First-principles data

Zn3SeS2 (space group Cc)
functional: r2SCAN
atomic volume: 21 A^3/atom

NaFe2Mo2O8(OH)·H2O (space group Cm)
functional: r²SCAN+U
Fe 3d PDOS per atom integrated over occupied states: 6.1
centre of gravity of the occupied Fe 3d states with respect to the top of the valence band: -3.36 eV
Mo 4d PDOS per atom integrated over occupied states: 3.4
centre of gravity of the occupied Mo 4d states with respect to the top of the valence band: -5.63 eV
O 2p PDOS per atom integrated over occupied states: 4.9
centre of gravity of the occupied O 2p states with respect to the top of the valence band: -4.27 eV

Sr2MgRh2 (space group P4/mbm)
functional: r2SCAN
reflectance at 450 nm: 52 %
reflectance at 550 nm: 49 %
reflectance at 633 nm: 51 %
reflectance at 650 nm: 51 %

InAs/In0.625Al0.375As0.75Sb0.25 heterostructure on InAs0.75P0.25(001)
functional: HSE06 with spin–orbit coupling
conduction band discontinuity ΔEc (positive if higher in the second layer): 0.544 eV
valence band discontinuity ΔEv (positive if higher in the first layer): -0.0748 eV
calculated bandgap of the first layer: 0.308 eV
calculated bandgap of the second layer: 0.777 eV

Zr3N4 (space group Pnma), interstitial N
functional: r²SCAN with HSE06 band edges
remark: further charges may be stable
E(-1/-3) - E_VBM: 1.78 eV
E_CBM - E(-1/-3): 0.20 eV

LaH2I (space group R-3m), sheared by +1.5% between the [11-20] and [1-100] axes
functional: rVV10
frequency of the lowest Γ-point optical mode (negative values denote imaginary frequencies): 36.27 cm⁻¹

M'-holmium tantalate
functional: r2SCAN
remark: 4f levels left out
distance to the convex hull: 0.0 meV atom⁻¹
mass per unit volume: 9.39 g cm⁻³
formation energy per atom including spin-orbit coupling: -3.575 eV/atom

(10-11)-oriented Rh3LaB2 surface (space group P6/mmm), outermost layer a half layer of Rh, subsurface B
functional: r2SCAN
E_vac − EF: 3.3 eV

LaB6 (space group Pm-3m), (110) surface, ending in half a plane of LaB2 over 2 B
functional: r2SCAN
E_vac − EF: 3.5 eV
experiment: work function = 2.65 eV (single crystal, (110) face, 300 K, field-emission retarding potential)

Cr3RuRh2 (space group P4/mmm)
functional: r2SCAN
bulk resistivity times mean free path along the axis where the product is largest: 8.93 ×10⁻¹⁶ Ω m²

SnCdF6 (space group R-3)
functional: r²SCAN shifted to the HSE06 gap
RI (long-wavelength limit): 1.47
electronic part of the relative permittivity (εel): 2.15
index of refraction at 589 nm: 1.48
static electronic birefringence: 0.005
birefringence (λ = 589 nm): 0.005
Abbe value: 74

YSi3N5 (space group P212121), yttrium vacancy
functional: r²SCAN with HSE06 band edges
E_ZPL (electron capture, initial charge -2): 3.09 eV
relaxation energy E_rel (electron capture, initial charge -2): 0.78 eV
mean phonon energy of the q → q − 1 electron-capture transition with q = -2: 87 meV
lower-bound estimate of the Huang–Rhys parameter S for electron trapping in charge state -2: 8.9
configuration-coordinate crossing-point barrier for electron capture by the -2 charge state: 1.73 eV
free-to-bound emission peak (radiative electron capture, initial q = -2): 2.32 eV

FeCrP (space group Pnma)
functional: r2SCAN
√⟨u²⟩ per Cartesian component for Cr at 0 K: 0.039 Å
√⟨u²⟩ per Cartesian component for Fe at 0 K: 0.034 Å
√⟨u²⟩ per Cartesian component for P at 0 K: 0.040 Å

In2GeSe (space group I-42d)
functional: HSE06
calculated minimum vertical gap between the valence and conduction bands: 0.39 eV
mass per unit volume: 5.33 g cm⁻³
ΔE vs. competing phases: 20 meV atom⁻¹

InPt2Y2 (space group P4/mbm)
functional: r2SCAN
heat of formation: -1.2 eV/atom

ordered Sr0.5Ca0.5F2 (space group R-3m), yttrium on the calcium site, at the defect's most favorable μ limit
functional: r²SCAN with HSE06 band edges
remark: further charges may be stable
E_form (EF at midgap): -2.81 eV

InCd2KSe4 (space group I-42m), +3% biaxial strain in (001), no Poisson relaxation
functional: PBEsol
remark: doubtful: it relaxed to a cell whose proportions differ from the given one's by over 8%
frequency of the lowest Γ-point optical mode (negative values denote imaginary frequencies): 42.79 cm⁻¹

3R-molybdenum sulfide selenide
functional: r²SCAN with spin–orbit coupling
remark: The undoped crystal's own electrons and holes change the coefficient by 10 μV/K or more up to 10¹⁸ per cm³ at 900 K, and the second set's often at heavier doping and lower temperature too. Those values hang on the gap, and on giving electrons and holes the same relaxation time. r2SCAN usually makes a gap too narrow. HSE06 gives these bands a gap of 1.34 eV
600 K conductivity-to-relaxation-time ratio (undoped): 0.00095 ×10¹⁸ per Ω m s
900 K conductivity-to-relaxation-time ratio (undoped): 0.038 ×10¹⁸ per Ω m s

AlCo7 (space group Fm-3m)
functional: SCAN
N(E) within ~0.2 eV of EF: 0.610 states/eV per atom
near-EF spin polarization: -37.17 %
maximum local spin moment: 1.643 Bohr magnetons

YKGeS4 (space group P21)
functional: r²SCAN+rVV10 and r²SCAN
remark: signs depend on the cell's orientation
piezoelectric constant e14: -0.01 C/m2
piezoelectric constant e16: -0.07 C/m2
piezoelectric constant e21: 0.12 C/m2
piezoelectric constant e22: 0.27 C/m2
piezoelectric constant e23: -0.12 C/m2
piezoelectric constant e25: 0.00 C/m2

(102)-oriented Bi2GdO4Cl surface (space group P4/mmm), outermost layer O, subsurface O and Bi, from the bulk band edges
functional: r2SCAN
surface ionization potential (IP): 6.0 eV

Ag5AuZn4 (space group C2)
functional: PBEsol
heat of formation: -0.1 eV/atom

InAgSiTe4 (space group I-4)
functional: r²SCAN+rVV10
rigidity modulus: 13 GPa
Young's modulus E: 34 GPa

PdRhCoTa (space group Pmmm)
functional: r2SCAN
modulus of the Co atomic spin moment with SO coupling: 1.53 Bohr magnetons

zinc-blende SiGe (space group F-43m), C on Si's site next to interstitial F, an ordered alloy
functional: HSE06
remark: C_Si–F_i(-1) can rearrange into a lower defect; shallow levels aren't counted
lowest stable charge state q_min: -1 e

AlCa3LiAs2S2 (space group R3m), neutral sulfur vacancy, S-rich
functional: r²SCAN+rVV10
formation energy E_f: 5.4 eV

LaIrSiP (space group P4/nmm)
functional: r2SCAN
CIELAB lightness L*: 70
CIELAB a* (+ red, − green): -2
CIELAB b*: -3
CIELAB chroma C*: 4

Mg4AgPt3Sb4 (space group P-43m)
functional: r2SCAN
mass per unit volume: 8.332 g cm⁻³
average distance from each atom to its closest neighbor: 2.729 Å
a-axis length: 6.338 Å
mean interatomic distance between platinum and its 8 nearest neighbouring atoms: 2.725 Å
mean interatomic distance between silver and its 8 nearest neighbouring atoms: 2.804 Å

ZnPtY2 (space group Amm2)
functional: r2SCAN
main component Vzz of the EFG tensor at Zn: 4.29 ×10²¹ V/m²
Zn quadrupolar asymmetry parameter ηQ: 0.52
abs(CQ) for Zn: 12.7 MHz
highest zero-field quadrupole resonance frequency of the Zn nuclei: 3.63 MHz

BiCa3P (space group R-3c)
functional: r²SCAN+rVV10
Bader partial charge averaged over Ca sites: 1.41 e
Bader partial charge averaged over Bi sites: -2.05 e
Bader partial charge averaged over P sites: -2.17 e

ordered CdTe0.5Se0.25S0.25 (space group I-42m)
functional: r²SCAN+rVV10
mean onsite force constant of the cadmium atoms: 83 N/m
mean onsite force constant of the tellurium atoms: 115 N/m
mean onsite force constant of the selenium atoms: 105 N/m
mean onsite force constant of the sulfur atoms: 112 N/m

P43212 Cu2S(100) on F-43m AlSb(110)
functional: r²SCAN+rVV10 with HSE06 band edges
valence band discontinuity ΔEv (positive if higher in the film): -0.30 eV
conduction band discontinuity ΔEc (positive if higher in the film): -0.54 eV